Compound, Symmetry, Case, Functional, Remark, Highest zone-center phonon frequency [cm-1], experimental value
Zr8Co2NiPd, P422, -, GGA-PBEsol, without LO-TO splitting, 221, -
1T-TaS2, P-3m1, -, vdW-DF3-opt1, without LO-TO splitting, 369, "TaS2 (2H, P63/mmc): highest zone-centre phonon = 400 cm⁻¹ (Raman spectroscopy)"
SrRuO4, I41/a, -, PBEsol+U, without LO-TO splitting, 833, -
Heusler LiAg2Sn, -, -, r²SCAN, has imaginary modes; without LO-TO splitting, 267, -
AgMnPdO4, Imma, -, r2SCAN+U, without LO-TO splitting, 593, -
LaPdCuZn, R3m, -2.4% biaxial strain in the (11-20) plane, GGA-PBEsol, without LO-TO splitting, 220, -
manganese tungstate, P2/c, -, MS2, without LO-TO splitting, 823, highest zone-centre phonon = 885 cm⁻¹ (Raman scattering)
Cd2Si2PSbAs2, C2, +2% uniaxial strain along [010], HSE, without LO-TO splitting, 458, -
orthorhombic LaScO3, Pnma, +1.6% biaxial strain in the (001) plane, GGA-PBEsol, without LO-TO splitting, 640, -
calcium pyroniobate, Fd-3m, -, r²SCAN, without LO-TO splitting, 878, -
Sc6Bi2SbS3, C2/m, -, PET-OMat-S (machine-learned potential), without LO-TO splitting, 285, -
CsLiPdF6, P312, -, GGA-PBEsol, without LO-TO splitting, 596, -
MgAu4Sn, F-43m, -, GGA-PBEsol, without LO-TO splitting, 223, -
PdNiO2, R-3m, -1% biaxial strain in the (0001) plane, MACE-MPA-0 (machine-learned potential), without LO-TO splitting, 511, -
Sr2Bi2O7, Imma, "+1% biaxial strain in the (010) plane, other dimensions held", r²SCAN, without LO-TO splitting, 660, -
Ba5AgZn4, P4/mmm, -, PET-OMat-S (machine-learned potential), without LO-TO splitting, 91, -